Heat capacity at 300 K: theory against experiment

D1a WNi4
- calculated, GGA-PBEsol: 119.9 J/(K mol WNi4)
- calculated, PET-OMAD-S (machine-learned potential): 117.6 J/(K mol WNi4)
- experiment: 29 cal/(mol K) (heat capacity, 298 K)

zinc-blende BP (F-43m)
- calculated, PET-OMAD-S (machine-learned potential): 30.26 J/(K mol BP)
- calculated, r²SCAN: 28.98 J/(K mol BP)
- calculated, LDA: 29 J/(K mol BP)
- calculated, r2SCAN, quasi-harmonic to first order, at constant pressure, with the electrons' part, if any: 29.2 J/(K mol BP)
- calculated, PBEsol, quasi-harmonic to first order, at constant pressure: 29.6 J/(K mol BP)
- calculated, GGA-PBEsol: 29.38 J/(K mol BP)
- calculated, GGA-PBE: 29.68 J/(K mol BP)
- experiment: 29.6 J/(mol K) (heat capacity, cubic)
- experiment: 31.34 J/(mol K) (heat capacity, 300 K, handbook value)

Pb2O3 (P21/c)
- calculated, r²SCAN: 108 J/(K mol Pb2O3)
- experiment: 104.9 J/(mol K) (heat capacity, 298.15 K)
- experiment: 107.7 J/(mol K) (heat capacity, 298.15 K)
- experiment: 107.6 J/(mol K) (heat capacity, 298 K)

nevskite (BiSe) (P-3m1)
- calculated, r2SCAN+rVV10: 49.8 J/(K mol BiSe)
- experiment: 55.5 J/(mol K) (heat capacity, 298.15 K)
- experiment: 55.5 J/(mol K) (heat capacity, 298.15 K)